| Crystal | Space group | Case | lab value | Method | Remark | Result |
|---|---|---|---|---|---|---|
| GeSi2As3 | C2/m | P on As's site, site 4i at 0.33 0 0.33, in the growth that favours it most | - | r2SCAN+rVV10 with HSE06 band edges | - | formation energy with the Fermi level at midgap -0.05 eV |
| Pd(111)/Zr-terminated orthorhombic perovskite-structured SrZrO3(101) interface | - | - | - | r2SCAN+rVV10 with HSE06 band edges | - | n-type Schottky barrier height 2.65 eV |
| interface between V2AlC and AlAs(001) | - | - | - | r2SCAN with HSE06 band edges | this method failed its lab check | n-type Schottky barrier height 0.79 eV; p-type Schottky barrier height 1.20 eV |
| Cd3ZnTe4 | I-42m | neutral Te vacancy, Te-rich | - | r2SCAN+rVV10 | - | defect formation energy 2.7 eV |
| MoVP2 | P-3m1 | - | - | PBEsol | without LO-TO splitting | highest Γ-point phonon frequency 451 cm-1 |
| CsTlWCl6 | P312 | - | - | r2SCAN+U+rVV10 shifted to the HSE06 gap | - | calculated absorption onset relative to the band gap 0.00 eV; energy at which direct absorption first reaches 10 per micrometre 2.65 eV; linear absorption coefficient (direct transitions, 589 nm) 0.00 per μm; η_max of an ideal 0.5 μm thick solar cell (direct transitions only) 14.1 % |
| AlPdNiLa | P-3m1 | - | - | r2SCAN | - | magnitude of CQ(Ni) 27.1 MHz; Ni NQR frequency ν_NQR (highest line) 13.5 MHz; EFG Vzz (Pd) 6.31 ×10²¹ V/m²; Pd-site field-gradient asymmetry parameter 0.00; magnitude of CQ(Pd) 101 MHz; Pd NQR frequency ν_NQR (highest line) 30.2 MHz |
| Cr3NiY4O12 | P-1 | - | - | r2SCAN+U | - | hole effective mass at 4 degrees from the direction perpendicular to the ab plane 2.3 mₑ; mh* (11° from b) 5.2 mₑ; valence-band hole effective mass at an angle of 10° to the reciprocal axis a* 16 mₑ |
| pre-perovskite lead titanium oxide | - | O vacancy (VO), site 8h at 0.26 0.55 0 | - | r2SCAN with HSE06 band edges | - | zero-phonon line energy E_ZPL for capture of a hole by the defect with charge +1 2.72 eV; Franck-Condon shift dFC for capture of a hole by a center of charge +1 0.79 eV; avg. phonon energy (h⁺ capture at q = +1) 54 meV; Huang–Rhys factor S (lower bound, hole capture, q = +1) 14.6; crossing-point barrier for nonradiative multiphonon hole capture by the center in charge state +1 1.19 eV; luminescence band maximum for radiative capture of a hole by the defect with charge +1 1.94 eV |
| HfSnS2 | R-3m | - | - | PET-OMat-S (machine-learned potential) | - | lowest zone-center optical phonon frequency (negative if imaginary) 58.52 cm-1 |
| ScPtSb(100) deposited on PbCl2(100) | - | - | - | r2SCAN+rVV10 | - | work of separation (WoS) 1.05 J/m²; shortest film–substrate distance 2.50 Å; interfacial dipole -0.87 eV |
| AlSrSiN3 | P21 | (100) slab | - | HSE06, as a correction to r2SCAN | - | surface IP_HSE06 3.98 eV; surface EA (HSE06) -0.66 eV |
| C6H6IP | P21/m | -2.4% uniaxial strain along [010], other dimensions held | - | HSE06+D3 | - | calculated VBM–CBM gap 3.6 eV |
| Ag2SbTe | P-6m2 | - | - | PBEsol | - | formation energy per atom 0.0 eV/atom |
| MgRu6Si5 | Immm | - | - | r2SCAN | - | V/N 13 Å^3/atom |
| Bi3Ga3Cd3SeS2 | Cm | - | - | BEEF-vdW | - | V/N 31 Å^3/atom |
| scandium carbodiimide | R-3c | - | - | the Bethe-Salpeter equation for an X-ray absorption spectrum (on r2SCAN's bands) | - | BSE-calculated cross-section σ at the first peak of the nitrogen K-edge NEXAFS spectrum 2.57 Mb |
| ganomalite (MnPb9Ca5Si9O33) | - | - | - | r2SCAN+U | - | rms vibrational amplitude of calcium along a single axis at T = 298 K 0.099 Å; rms vibrational amplitude of lead along a single axis at T = 298 K 0.110 Å; rms vibrational amplitude of manganese along a single axis at T = 298 K 0.086 Å; rms vibrational amplitude of silicon along a single axis at T = 298 K 0.084 Å; rms vibrational amplitude of oxygen along a single axis at T = 298 K 0.125 Å |
| Al2SiTe | Pna21 | temperature: 300 | - | Boltzmann equation in r2SCAN | - | orientationally averaged κ_lat at room temperature from r2SCAN 11.71 W m-1 K-1; lattice thermal conductivity along the least conductive direction at room temperature (BTE, r2SCAN) 11.26 W m-1 K-1; κph anisotropy ratio (max/min, 300 K, r2SCAN-BTE) 1.11; average phonon broadening relative to mode frequency at room temperature from the BTE with the r2SCAN functional 0.74 %; proportion of κL due to wave-like phonon tunnelling at room temperature (Boltzmann equation, r2SCAN) 0.75 % |
| CaBeAsH | P3m1 | - | - | PBEsol | - | bulk modulus 68 GPa |
| Mg2HgZnS4 | I-42m | interstitial H, in the growth that favours it most | - | r2SCAN with HSE06 band edges | - | defect formation energy at the valence band maximum (q = +1) -0.29 eV; defect formation energy at the valence band maximum (q = -1) 4.42 eV |
| cerium tribromide | Cmcm | - | - | TASK | - | magnetization M 0.2 μB per atom |
| Ba2BN2F | Pnma | antisite N on the F sublattice (NF) | - | r2SCAN with HSE06 band edges | - | zero-phonon line energy E_ZPL for capture of a hole by the defect with charge -2 2.22 eV; Franck-Condon shift dFC for capture of a hole by a center of charge -2 0.77 eV; avg. phonon energy (h⁺ capture at q = -2) 34 meV; Huang–Rhys factor S (lower bound, hole capture, q = -2) 22.9; crossing-point barrier for nonradiative multiphonon hole capture by the center in charge state -2 0.68 eV; luminescence band maximum for radiative capture of a hole by the defect with charge -2 1.45 eV |
| 2H-molybdenum diselenide | - | p-type carriers | - | HSE06 + spin-orbit coupling | - | Seebeck coefficient α for a doping density of 1e+18/cm³ at 900 K 654 uV/K; Seebeck coefficient α for a doping density of 1e+19/cm³ at 900 K 458 uV/K; Seebeck coefficient α for a doping density of 1e+20/cm³ at 900 K 269 uV/K; Seebeck coefficient α for a doping density of 1e+21/cm³ at 900 K 121 uV/K |
| FeNiRhGa | F-43m | - | - | r2SCAN | - | perceptual lightness L* 77; CIE 1976 a* coordinate 1; CIELAB b* -5; metric chroma C*ab 5 |
| scheelite-type thulium vanadate | - | - | TmVO4 (I41/amd): volume = 12.66 Å³/atom (diffraction) | PBEsol | - | V/N 11 Å^3/atom |
| Au4AgPt4 | I4/mmm | - | - | r2SCAN | - | orbital-resolved DOS at EF for Pt 5d (eV⁻¹ per Pt atom) 0.86; orbital-resolved DOS at EF for Ag 4d (eV⁻¹ per Ag atom) 0.065; orbital-resolved DOS at EF for Au 5d (eV⁻¹ per Au atom) 0.19 |
| ScFeSe3 | Ibam | - | - | r2SCAN+rVV10 | - | formation energy per atom -1.1 eV/atom |
| FeMnTaHf | P4mm | - | - | r2SCAN | - | D(EF) with spin-orbit interaction 0.26 per eV per atom; SOC-corrected cohesive energy 5.44 eV/atom |
| Ba6ZnCo5Si6O24 | P1 | - | - | HSE06 | - | largest sphere-integrated Co moment magnitude 2.51 μ_B |
| Sc2HfIr3 | Cmmm | - | - | r2SCAN | - | bulk resistivity times mean free path along the axis where the product is largest 43.9 ×10⁻¹⁶ Ω m² |
| La3FrF10 | Fm-3m | - | - | HSE06 | - | calculated VBM–CBM gap 8.9 eV |